Computed values

[r2SCAN+rVV10] Mg3Ga2Se6 (R3, No. 146), at 300 K: median mean free path Λ of thermal energy carriers = 82 nm, median speed of heat-carrying phonons = 1.8 km/s, median phonon lifetime (heat-carrying modes) = 40 ps
[r2SCAN+rVV10] C4H16CaCl2N8O4 (P21/c, No. 14): effective hole mass 12° away from the [101] direction = 4.0 mₑ, effective hole mass 8° away from the [10−1] direction = 8.1 mₑ, hole effective mass along the b axis = 19 mₑ
[hybrid DFT (HSE06)] zircon-type ScVO4 (I41/amd), V vacancy (remark: further charges may be stable): (-/2-) thermodynamic transition level above the valence band edge = 3.21 eV, (-/2-) thermodynamic transition level below the conduction band edge = 1.03 eV, (2-/3-) thermodynamic transition level above the valence band edge = 3.34 eV, (2-/3-) thermodynamic transition level below the conduction band edge = 0.91 eV, (3-/5-) thermodynamic transition level above the valence band edge = 3.41 eV, (3-/5-) thermodynamic transition level below the conduction band edge = 0.83 eV
[DFT (r2SCAN)] La2Pd4GeSi3 (P-4m2, No. 115): Pd–Si nearest-neighbor distance = 2.46 Å, Pd–Ge nearest-neighbor distance = 2.51 Å, La–Ge nearest-neighbor distance = 3.26 Å
[DFT (r2SCAN)] L12 Mn3Ge, (100)-oriented surface, outermost layer Ge, subsurface Mn and, on the other side, outermost layer 2 Mn, subsurface Mn: mean surface energy γ = 1.53 J m-2, tensile surface stress averaged over both faces and all in-plane directions = 0.5 N/m
[DFT (r2SCAN)] LuB12 (Fm-3m): Im ε_inter at ħω = 3 eV = 9.4, Im ε_inter at ħω = 5 eV = 6.4
[DFT (r2SCAN)] Sn2Ge5 (P1, No. 1), neutral antisite Ge on the Sn sublattice (site 2 of 4), 28-atom cell: near-Fermi-level density of states (DOS, window half-width ≈ 0.4 eV) = 0.045 states/eV per atom
[DFT (r2SCAN)] Er2SiO4S (Cmce, No. 64): average net Bader charge per Er atom = 2.18 e, average net Bader charge per Si atom = 3.31 e, average net Bader charge per O atom = -1.59 e, average net Bader charge per S atom = -1.29 e
[DFT (r2SCAN)] ZrPd3 (P63/mmc): absorption cross section per unit volume of a small sphere in water from 400 to 700 nm = 8.0 μm²/μm³, absorption cross section per unit volume of a small sphere in water from 700 to 1350 nm = 3.6 μm²/μm³
[DFT (r2SCAN)] SrZn2WN4 (I-42m, No. 121): me* in the ab plane = 1.2 mₑ, electron effective mass along the c axis = 0.41 mₑ
[DFT (r2SCAN)] Na5SnP3 (P21/c, No. 14): average volume per atom = 22.7 Å³ per atom; vs experimental value: volume 23.00 Å³/atom (diffraction)
[DFT (r2SCAN)] La2CoGe3 (Fmmm, No. 69): La 5d projected DOS at the Fermi level (states/eV per La atom) = 0.27, La 4f projected DOS at the Fermi level (states/eV per La atom) = 0.024, Co 3d projected DOS at the Fermi level (states/eV per Co atom) = 0.38, Ge 4s projected DOS at the Fermi level (states/eV per Ge atom) = 0.002, Ge 4p projected DOS at the Fermi level (states/eV per Ge atom) = 0.068
[r2SCAN+rVV10 with HSE06 band edges] In2GeSe (I-42d, No. 122), N-on-Se substitution, in the growth that favours it most: energy of defect formation with the Fermi level at the gap centre = 2.18 eV
[DFT (r2SCAN)] Ca2Pt4ZnGa3 (P-4m2, No. 115): average volume per atom = 18.5 Å³ per atom
[r2SCAN+U] Zn2MnF6 (R3, No. 146): m* of holes parallel to the (001) plane = 5.5 mₑ, hole effective mass along c = 5.1 mₑ
[HSE06+SOC] wolframite-type MgMoO4, electrons as charge carriers: Seebeck coefficient (1e+18 cm⁻³ doping, 900 K) = -753 uV/K, Seebeck coefficient (1e+19 cm⁻³ doping, 900 K) = -554 uV/K, Seebeck coefficient (1e+20 cm⁻³ doping, 900 K) = -358 uV/K, Seebeck coefficient (1e+21 cm⁻³ doping, 900 K) = -178 uV/K